Calculations on C24H16N2 (#14) with HSE06+D3(BJ) yield a calculated minimum direct band gap of 2.387 eV and a hole effective mass (harmonic mean over directions) of 3.059 m_0.

With r2SCAN, we obtain for Cd2PbSeTe2 (#8) a calculated minimum direct band gap of 1.840 eV.

With PBEsol, we obtain for a two-dimensional structure of PbSnSe2 a calculated minimum direct band gap of 1.419 eV.

Calculations on ScRbS2 (#166) with WC yield a calculated minimum direct band gap of 2.425 eV.

Calculations on PbMg2Cl6 (#162) (under biaxial strain of +1.5% in the (0001) plane) with LDA yield a calculated minimum direct band gap of 3.953 eV.

With HSE12s, we obtain for TiHfGe2O8 (#44) a calculated minimum direct band gap of 3.853 eV.

Calculations on AlGaIn2As4 (#25) with evGW0@r2SCAN yield a calculated minimum direct band gap of 1.083 eV.

With HSE06, we obtain for the (010) surface of Mg2CdZnSe4 (Cm) (8.3 Å film) a calculated minimum direct band gap of 3.164 eV.

With HISS, we obtain for VBiO5 (C2/c) a calculated minimum direct band gap of 3.277 eV and a hole effective mass (harmonic mean over directions) of 2.371 m_0.

With DD-r2SCANH, we obtain for CdSiAs2 (I-42d) (on the lattice of ZnSiAs2) a calculated minimum direct band gap of 1.929 eV. Measurements on unstrained CdSiAs2 (I-42d) find a band gap of 1.6 eV.

With LC-ωPBE, we obtain for TiPbAs2O8 (#12) (under biaxial strain of +4.5% in the (010) plane) a calculated minimum direct band gap of 9.899 eV.

Calculations on CuYS2 (#12) with OFR2 yield a calculated minimum direct band gap of 1.637 eV.

Calculations on LiCa2AsO (P4/mmm) with r2SCAN yield a calculated minimum direct band gap of 0.781 eV.

Calculations on MgB2SiO6 (R-3) with WC yield a calculated minimum direct band gap of 5.966 eV.

Calculations on Ta2O5 (#65) (under biaxial strain of +1% in the (001) plane) with HSE06 yield a calculated minimum direct band gap of 4.220 eV. Measurements on unstrained Ta2O5 (Amm2) find a band gap of 4.0 eV (powder, diffuse reflectance).

With HSE06, we obtain for half-Heusler RuTaSb a calculated minimum direct band gap of 2.619 eV.